DFT results

Q: What does SevenNet-l3i5 (machine-learned potential) give for NaCl-type scandium monosulfide?
A: The mean atomic volume is 17.8 Å³ per atom.
Measurements on it find a volume of 17.23 Å³/atom (diffraction).

Q: What does r²SCAN+rVV10 give for LiHC2O4·H2O [P1]?
A: The density ρ is 1.95 g/cm^3, the decomposition energy ΔEd (compound minus competing phases) is 40 meV atom⁻¹ and the cohesive energy Ec is 4.81 eV per atom.

Q: What does LDA give for Sn2Si [I41/amd]?
A: The density of states N(E) averaged over approximately EF ± 0.4 eV is 0.421 states/eV per atom and the alloy formation energy referenced to the I41/amd phases of tin and silicon is 91.97 meV atom⁻¹.

Q: What does PBE give for TiCuCoAl [P4mm]?
A: The mean atomic volume is 13.1 Å³ per atom.

Q: What does r2SCAN give for alpha-vanadium(V) oxide?
A: The CBM effective mass is 3.22 m₀.

Task: estimate the G0W0 from r²SCAN result for FeCrRh2O6 [R3] (start: r²SCAN).
Answer: fundamental gap from single-shot GW on top of r²SCAN 1.61 eV, minimum spin-conserving direct band gap (r2SCAN+G0W0) 1.78 eV, spin splitting of the conduction band edge (r2SCAN+G0W0) 0.45 eV and spin splitting ΔE_VBM (G₀W₀/r²SCAN) 0.34 eV

Task: estimate the SCAN result for Zr3TaS8 [P2/m].
Answer: calculated bandgap energy 0.00 eV

Task: estimate the r2SCAN result for K3Cr2VO6 [C2/m].
Answer: E_form -2.18 eV per atom

Q: What does r2SCAN give for Cr4AlB4 [Immm]?
A: The solar-weighted absorptance of a planar surface is 43 %, the negative of the ratio of the real to the imaginary part of the permittivity at 633 nm is 0.00, the reflectance R at λ = 633 nm is 57 %, the difference in %R between polarizations (λ = 633 nm) is 5 points and the median-to-maximum ratio of the plasma frequencies along the three principal axes is 0.74.

Task: estimate the perturbation theory (r²SCAN) result for Na3Sc7S12 [C2/m] (temperature: 300, bands: hse06, carriers: holes, doping: 19).
Answer: AMSET input high-frequency relative permittivity 6.2

Task: estimate the r2SCAN result for SrZn2P2 [P-3m1].
Answer: E_form -0.84 eV per atom

Q: What does r2SCAN give for ordered NbSe0.5S1.5 [P-3m1]?
A: The E_form is -1.12 eV per atom.

Task: estimate the PBE0@PBE result for InAl2N3 [I-4m2].
Answer: calculated lowest direct band-gap energy E_dir 3.576 eV

Task: estimate the BEEF-vdW result for Sr3Ca3C6S2 [P21].
Answer: magnetization M 0.00 μB/atom

Q: What does LDA give for sphalerite-type cadmium selenide?
A: The CBM effective mass is 0.05 m₀.
Experimentally, CdSe (F-43m) has an electron mass of 0.119 m_e (film, doped, 10.5 nm, 4.2 K, cyclotron resonance).

Task: estimate the PBEsol result for fcc copper.
Answer: Debye characteristic temperature from elastic data 378.6 K
Experiment gives it a Debye temperature of 320 K (approximate, rounded value).